First-principles data

1. silver chromium diselenide in No. 160: DFT (PBE) unit-cell edge length a 3.753 Å, unit-cell parameter c 21.08 Å, theoretical density 6.157 g/cm³, average nearest-neighbour interatomic distance 2.547 Å, shortest interatomic contact 2.529 Å; vs measured: a = 3.691, c = 21.22 Å
2. HgNa3 in No. 225: DFT (r2SCAN) magnetic moment 0.00 μ_B/atom
3. AlRuTi in No. 107: DFT (r2SCAN) magnetic moment 0.32 μ_B/atom
4. OsGaPb2O6 in No. 12: DFT (r2SCAN) theoretical density 10.46 g/cm³, energy relative to the most stable decomposition products 89 meV per atom, crystal binding energy relative to isolated atoms 4.73 eV/atom
5. Nb2PdS6 in No. 12, 2D slab, 2-layer: vdW-DF-cx cleavage energy 0.44 J/m²
6. Mg2Si in Fm-3m: DFT (PBEsol) Hill shear modulus 46.69 GPa, VRH-averaged elastic modulus E 109.7 GPa, stiffness matrix element C11 119.2 GPa, stiffness matrix element C12 24.65 GPa, stiffness matrix element C44 46.32 GPa, Poisson's ratio (Voigt–Reuss–Hill average) 0.174; vs measured: shear modulus 47.6 GPa (single crystal, isotropic average of measured single-crystal elastic constants), Young's modulus 120 GPa (antifluorite), C11 121 GPa, C12 22 GPa (300 K), C44 46.4 GPa (sound velocities), Poisson's ratio 0.18
7. InGa3Al2P2As4 in P1: GFN1-xTB (tight binding) atomic volume 23.0 Å³ per atom
8. AgTlS in No. 62: DFT (r2SCAN) magnetic moment 0.00 μ_B/atom
9. HoSbTe in No. 129: DFT (PBE) theoretical density 8.17 g/cm³, energy relative to the most stable decomposition products -45 meV per atom, D(EF) 0.26 per eV per atom
10. zinc-blende GaAs in F-43m, +2.25% shear strain between [110] and [001]: DFT (PBEsol) energy difference ΔE with respect to the unstrained lattice 1.918 meV per atom, shear component of the stress tensor 1.196 GPa
11. Sn3Ba in No. 194: r2SCAN+rVV10, from the optical spectrum ωp,intra 5.32 eV
12. CeRb2Br6 in No. 225: r2SCAN+rVV10 E_f -1.92 eV/atom
13. HfCsIO6 in No. 74: r2SCAN+rVV10 atomic volume 15.8 Å³ per atom
14. CuAu-ordered AlGaN2: HSE06@PBE calculated bandgap 4.18 eV
15. RuTcY2Si2 in No. 31: DFT (r2SCAN) electron velocity at the Fermi level 2.29 10⁵ m/s
16. Ti3ZrN4 in No. 221: PET-OMAD-S (machine-learned potential) vt (polycrystal) 4.952 km s⁻¹, θD from the mean sound velocity 759.6 K
17. WI2Cl4 in No. 12: HSEsol magnetic moment 0.00 μ_B/atom
18. ZnPb2Te3 in No. 164: DFT (PBEsol) (remark: without LO-TO splitting) highest phonon wavenumber at q = 0 (without LO–TO splitting) 125 cm⁻¹
19. aluminium tantalate in No. 119, -3% (001) biaxial strain, out-of-plane dimension fixed: DFT (r2SCAN) energy difference ΔE with respect to the unstrained lattice 39.53 meV per atom, half-trace of the in-plane stress tensor (compression negative) -18.90 GPa
20. Al2Ir in No. 123, (001) in-plane biaxial strain of +3%: DFT (PBEsol) calculated bandgap 0.00 eV
21. CrGe2 in No. 139: DFT (r2SCAN) magnetic moment 0.00 μ_B/atom
22. AuLiI2 in No. 122: DFT (PBE) atomic volume 34.1 Å³ per atom
23. SnTiS4 in No. 164, cell parameters taken from HfSnS4: rev-vdW-DF2 hole effective mass (harmonic mean over directions) 0.869 m0
24. In4Au2Np2Y3 in No. 55: DFT (PBEsol) theoretical density 10.26 g/cm³, D(EF) 1.35 per eV per atom
25. CuRuTi2 in No. 123: DFT (PBE) atomic volume 14.6 Å³ per atom
26. ZnBe3Se4 in No. 215: DFT-LDA calculated bandgap 2.49 eV
27. LiKSe in No. 129, start: r²SCAN: G0W0@r2SCAN lowest direct QP gap from one-shot GW starting from r2SCAN 4.55 eV, energy difference between the lowest direct and fundamental quasiparticle gaps (G₀W₀, r²SCAN starting point) 0.00 eV
28. Pd2MnNaO6 in No. 12: r2SCAN+U B0 60 GPa, shear modulus of elasticity 34 GPa, Young's modulus of elasticity 86 GPa
29. Li2GeMoO6 in R3: DFT (r2SCAN) theoretical density 4.53 g/cm³, energy relative to the most stable decomposition products 106 meV per atom, crystal binding energy relative to isolated atoms 5.04 eV/atom
30. zinc blende carborundum, (001) in-plane biaxial strain of -3.6%: DFT-LDA atomic volume 9.6 Å³ per atom; vs measured: unstrained SiC (F-43m): volume 10.35 Å³/atom (diffraction)
31. TlBCl4 in No. 121: DFT (r2SCAN) E_f -1.17 eV/atom
32. Zr2N2S in No. 164, external pressure of 4 GPa: B3LYP calculated Eg^dir 3.092 eV